DFT results

r2SCAN+D3(BJ)-ATM predicts that tetragonal O (oxygen) (P4_2/mnm, #136) (at 1.5 GPa) has a largest on-site spin moment of 0.658 Bohr magnetons.

HSE06 gives monoclinic Ti3Fe5As4 (Pm, #6) a calculated band gap of 0.0 eV.

r2SCAN predicts that tetragonal Hf2Pd (I4/mmm, #139) has a mean atomic volume of 19 A^3/atom. Experiment gives it a volume of 19.48 Å³/atom (diffraction).

HSE06 gives CaEuPdPtGe6 (Amm2) a DOS within ~0.4 eV of EF of 0.287 states/eV per atom, a near-EF spin polarization of 1.64 %, a largest on-site spin moment of 6.954 Bohr magnetons and a mixing energy relative to Eu2PdPtGe6 and Ca2PdPtGe6 in the Amm2 structure of 0.463 meV/atom.

r2SCAN predicts that Hf2V3Ga4 (P21/c) has a ΔHf of -0.4 eV/atom.

r2SCAN predicts that rhombohedral SrCu4Sb2 (R-3m, #166) has a real permittivity ε′ at 633 nm of 10 and an imaginary permittivity ε″ at 633 nm of 17.

r2SCAN+rVV10 gives tetragonal Sr2Pd3InSb4 (P-4m2, #115) a D(EF) of 0.35 per eV per atom.

HSE06 gives monoclinic Ag4SbSe4(110) surface (C2/m, #12) (7.4 Å thick) (remark: doubtful: the gap is so narrow that the bands may be crossed or inverted) a calculated min. direct gap of 0.151 eV.

HSE06+D3(BJ) predicts that orthorhombic TiGeTe4 (Cmc2_1, #36) has an electron effective mass of 0.41 m_0.

r2SCAN predicts that In3AlP4 (I-42m) (-1.6% biaxial strain in the (100) plane) has a lowest Γ-point phonon frequency excluding acoustic modes (imaginary reported as negative) of 76.34 1/cm, an average ε∞ of 8.868 and a zero-frequency electronic refractive index (directional average) of 2.978.

MACE-MPA-0 (machine-learned potential) gives CdGa2SiAs4 (I-42m) a Hill-averaged shear modulus GH of 26.07 GPa, an E_VRH of 68.71 GPa, an elastic stiffness coefficient c11 of 84.76 GPa, an elastic stiffness coefficient c12 of 53.71 GPa, an elastic stiffness coefficient c13 of 51.52 GPa and an elastic stiffness coefficient c33 of 82.64 GPa.

r2SCAN gives monoclinic NiRh2Ir3 (C2/c, #15) a mean Bader charge on nickel atoms of 0.30 e, a mean Bader charge on rhodium atoms of 0.04 e and a mean Bader charge on iridium atoms of -0.13 e.

r2SCAN+rVV10 gives monoclinic C14H18Cl2N2Pt (P2_1/c, #14) an EFG tensor eigenvalue Vzz for N of -3.12 ×10²¹ V/m², a quadrupole asymmetry parameter for nitrogen of 0.18, a size of the N NMR quadrupolar coupling CQ of 1.54 MHz, a highest pure quadrupole resonance frequency of nitrogen of 1.23 MHz, an EFG tensor eigenvalue Vzz for Cl of 21.2 ×10²¹ V/m² and a quadrupole asymmetry parameter for chlorine of 0.12.

r2SCAN predicts that the (010) surface of orthorhombic ZnAs (zinc monoarsenide) (Pbca, #61) (terminated by Zn over As) has a surface formation energy of 0.6 J/m².

LAK predicts that tetragonal CuAuSn (I4/mmm, #139) has a DOS within ~0.2 eV of EF of 0.270 states/eV per atom.

r2SCAN+rVV10 gives monoclinic C8H12N2NiO4S2 (P2_1, #4) a bulk modulus of 16 GPa.

r2SCAN predicts that monoclinic CeVOSe2 (C2/m, #12) has a ΔHf of -2.2 eV/atom.

r2SCAN + spin-orbit coupling gives Ni2Rh4Cu3 (C2/m) a MAE per unit volume of 0.34 MJ/m³, a magnetic anisotropy energy (MAE) of 0.040 meV per magnetic atom, a magnetocrystalline anisotropy field μ₀H_A of 1.5 T, a hardness parameter κ of 1.15, a theoretical maximum energy product of 64 kJ/m³ and a spin magnetisation of 0.57 T.

r2SCAN+rVV10 predicts that weissbergite (thallium antimony disulfide) has a K/μ of 2.35, a longitudinal wave velocity of 2.61 km/s, a transverse sound velocity of 1.36 km/s, an average sound velocity of 1.52 km/s, a Debye temperature θD of 152 K and a lower limit of lattice thermal conductivity of 0.33 W/(m K).

r2SCAN+rVV10 predicts that tetragonal Sr4GaSb4 (P4_2/nmc, #137) has a size of the Ga NMR quadrupolar coupling CQ of 2.48 MHz, a highest pure quadrupole resonance frequency of gallium of 1.24 MHz, an EFG tensor eigenvalue Vzz for Sb of 22.8 ×10²¹ V/m², a quadrupole asymmetry parameter for antimony of 0.13, a size of the Sb NMR quadrupolar coupling CQ of 299 MHz and a highest pure quadrupole resonance frequency of antimony of 89.3 MHz.

r2SCAN gives monoclinic AgCuF4 (P2_1/c, #14) a splitting between the top valence band and the next same-spin band of 0.19 eV.

r2SCAN predicts that monoclinic Y2RuO5 (C2/c, #15) has a calculated density of 5.05 g/cm³, an energy relative to the most stable decomposition products of 139 meV/atom and a cohesive energy (E_coh) of 6.36 eV/atom.

r2SCAN + spin-orbit coupling predicts that NaCuTiS3 (Pnma) (remark: The undoped crystal's own electrons and holes change the coefficient by 10 μV/K or more up to 10¹⁸ per cm³ at 300 K, up to 10²⁰ at 600 K and up to 10²⁰ at 900 K, and the second set's often at heavier doping and lower temperature too. Those values hang on the gap, and on giving electrons and holes the same relaxation time. r2SCAN usually makes a gap too narrow. HSE06 gives these bands a gap of 0.96 eV) has a Seebeck coefficient along a at zero doping and T = 300 K of -542 uV/K, a Seebeck coefficient along a at zero doping and T = 600 K of -335 uV/K, a Seebeck coefficient along a at zero doping and T = 900 K of -248 uV/K, a Seebeck coefficient along b at zero doping and T = 300 K of 44 uV/K, a Seebeck coefficient along b at zero doping and T = 600 K of 21 uV/K and a Seebeck coefficient along b at zero doping and T = 900 K of 10 uV/K.

r2SCAN+U predicts that orthorhombic CuCoPdO4 (Imma, #74) has a Cu-projected mean phonon frequency of 146 1/cm, a Co-projected mean phonon frequency of 337 1/cm, a Pd-projected mean phonon frequency of 262 1/cm and an O-projected mean phonon frequency of 494 1/cm.

r2SCAN predicts that rhombohedral Ra4TiO6 (R-3c, #167) (remark: with most of the surface rearranged) has a flatness of the Wulff construction of 1.

r2SCAN predicts that CaPdZn3 (Cmcm) has a real permittivity ε′ at 633 nm of -13 and an imaginary permittivity ε″ at 633 nm of 14.

r2SCAN gives monoclinic Ba3Pt2Ag4 (C2/m, #12) a mean atomic volume of 28 A^3/atom.

r2SCAN and r2SCAN+rVV10 gives orthorhombic C3H4AgN3 (Pna2_1, #33) a highest linear electro-optical (Pockels) coefficient of 1.07 pm/V, a max. electro-optic FOM (n³r) of 5.81 pm/V and a highest n³r normalized by the relative permittivity in the field direction of 1.51 pm/V.

r2SCAN gives the (100) surface of NbCuGa2 (P4/mmm) (ending in NbGa over CuGa and, on the other side, ending in CuGa over NbGa) an averaged surface energy E_surf of 1.76 J/m² and a half the trace of the mean surface stress tensor (tensile positive) of 2.6 N/m.

r2SCAN + spin-orbit coupling predicts that p-type conduction in monoclinic InNbO4 (indium orthoniobate) (C2/m, #12) has a thermoelectric power (TEP) at 900 K with doping of 1e+18 per cubic centimetre of 825 uV/K, a thermoelectric power (TEP) at 900 K with doping of 1e+19 per cubic centimetre of 627 uV/K, a thermoelectric power (TEP) at 900 K with doping of 1e+20 per cubic centimetre of 429 uV/K and a thermoelectric power (TEP) at 900 K with doping of 1e+21 per cubic centimetre of 236 uV/K.

r2SCAN predicts that monoclinic Ca2Pt2Bi (C2/c, #15) has a mean Bader basin volume V_Bader of Ca of 13.9 Å3, a mean Bader basin volume V_Bader of Pt of 28.7 Å3 and a mean Bader basin volume V_Bader of Bi of 30.7 Å3.

r2SCAN predicts that orthorhombic HfMnGe (Pnma, #62) has a bulk modulus of 129 GPa.